Ge(Zn)^0 in rhombohedral ZnGeN2 [R-3m, rhombohedral] (28-atom cell) was studied in HSE06@PBE, where its computed largest energy gap near the Fermi level equals 0.899 eV and its computed energy gap between occupied and unoccupied states equals 0.899 eV. Experimentally, undoped ZnGeN2 (Pna21) has a band gap of 3.2 eV (powder, diffuse reflectance at room temperature).

tetragonal LiLaAu4O8 (lithium lanthanum gold oxide) [I-4, tetragonal] was studied in r2SCAN, where its net magnetization equals 0.00 μ_B/atom.

trigonal ordered Al0.5Ga0.5As [P3m1, trigonal] (3 + 3 superlattice) was studied in SevenNet-0+D3(BJ) (machine-learned potential), where its average volume per atom equals 22.9 Å^3/atom.

cubic Sn3IrI3 (tin iridium iodide) [I4132, cubic] was studied in r2SCAN, where its volumetric mass density equals 7.02 g/cm³, its formation energy with respect to competing phases equals 207 meV/atom, its cohesive energy equals 3.19 eV/atom and its total DOS at the Fermi energy equals 0.36 per eV per atom.

NaVO2 [P3m1] was studied in r2SCAN, where its computed Eg^dir equals 0.66 eV.

monoclinic TbScNb2O8 (terbium scandium niobium oxide) [C2, monoclinic] was studied in PBEsol (remark: 4f moments left out), where its net magnetization equals 0.00 μ_B/atom.

Within GLLB-SC, trigonal WMoS2Se2 [P3m1, trigonal] (-3.6% biaxial strain in the (0001) plane, other dimensions held) is found to have a computed minimum direct band gap of 0.760 eV. When WMoS2Se2 (alloy, P63/mmc) is measured, the optical gap is 1.74 eV (nanostructure, UV-Vis absorbance).

Within r2SCAN+rVV10, SrNbO2N [Ima2] is found to have a computed band gap Eg of 1.79 eV. Measurements on SrNbO2N (perovskite) find an optical gap of 1.8 eV (powder, approximate value).